Computed values

r²SCAN gives Th2S3-type titanium sesquioxide a volume of 9.0 Å³/atom. In experiments on Ti2O3 (R-3c), the volume is 10.44 Å³/atom (diffraction). r²SCAN gives Ba2 Ge3 In5 [#115] a shear modulus of elasticity of 16.8 GPa, a Young's modulus of 44.9 GPa, a Poisson's ratio of 0.33, a theoretical density of 6.36 g/cm^3, a bulk modulus of elasticity of 44.8 GPa and a universal anisotropy index A^U of 0.78. PET-OMat-S (machine-learned potential) predicts that Cr3 Fe5 [#65] has a polycrystalline shear modulus in the Voigt-Reuss-Hill approximation of 85.82 GPa, a modulus of elasticity (Hill average) of 206.3 GPa, a Poisson's ratio (Hill) of 0.202, a polycrystalline P-wave velocity of 5.276 km s⁻¹, a v_t (polycrystal) of 3.225 km s⁻¹ and an elastic-constant Debye temperature T_D of 477.5 K. r2SCAN+rVV10 predicts that 1T-palladium ditelluride has an elastic stiffness constant C11 of 126 GPa, an elastic stiffness constant C12 of 52.5 GPa, an elastic stiffness constant C13 of 42.1 GPa, an elastic stiffness constant C33 of 72.1 GPa, an elastic stiffness constant C44 of 22.4 GPa and an elastic stiffness constant C14 of -9.5 GPa. r2SCAN+U gives Ca3 Fe1 O6 Rh1 [#167] a percentage lattice strain Δa/a at 1% volume dilatation of 0.36 and a % change in c per 1% change in cell volume of 0.28. r²SCAN predicts that Cr1 Mo3 Ta4 [#123] has an optical dielectric constant (real part, 633 nm) of -0.58 and an imaginary part of the dielectric function at 633 nm of 18. r²SCAN predicts that Co1 In2 [#123] has a bare plasma frequency ω_pl of 3.85 eV, a root-mean-square Fermi velocity of 3.54 ×10⁵ m/s, an interconnect figure of merit ρλ of 13.3 ×10⁻¹⁶ Ω m², an ω_p,min of 3.63 eV, a highest plasma frequency ω_p in any direction of 3.95 eV and a ρ_0λ along the best axis of 12.4 ×10⁻¹⁶ Ω m². PET-OMat-S (machine-learned potential) predicts that Co3 Hf2 Ir1 [#166] (remark: without LO-TO splitting) has a highest-frequency Γ mode without LO–TO splitting of 303 1/cm.